crystal; space group; observed; functional; remark; result
zirconium chloronitride; R-3m; -; r²SCAN+rVV10; -; "density 4.50 g/cm³; cohesive energy 6.22 eV/atom"
Y2In5N7; R-3m; -; PBEsol; doubtful; hole mass (harmonic mean over directions) 0.420 m_e
NiCrF6; Pn-3; -; HSE06; -; magnetic moment 0.50 μB/atom
La2Co2I; P63/mmc; -; r²SCAN+rVV10; the magnetic order is undecided; magnetic moment 0.50 μB/atom
ceria (ceric oxide); Fm-3m; volume = 13.20 Å³/atom (diffraction); r²SCAN+rVV10; -; volume 13.3 Å³/atom
MgZnB2O5; P-1; -; r²SCAN+rVV10; -; volume 9.4 Å³/atom
dicesium oxide; P-3m1; -; r²SCAN+rVV10; -; exfoliation energy 11.3 meV/Å²
Na4Ag6Hg2S7; Fmm2; -; r2SCAN; -; volume 21.8 Å³/atom
scandium oxide chloride; Pmmn; -; vdW-DF3-opt2; -; magnetic moment 0.00 μB/atom
RbSrI3; R-3c; -; r²SCAN+rVV10; -; formation energy -1.82 eV/atom
InCrO3; R3c; -; r²SCAN+U+rVV10; -; "density 6.54 g/cm³; energy above competing phases 38 meV/atom"
sodium aluminum hydroxycarbonate; Imma; -; r²SCAN+U, scaled to measurement; -; energy of Mn⁴⁺'s ²E line from r2SCAN+U 1.90 eV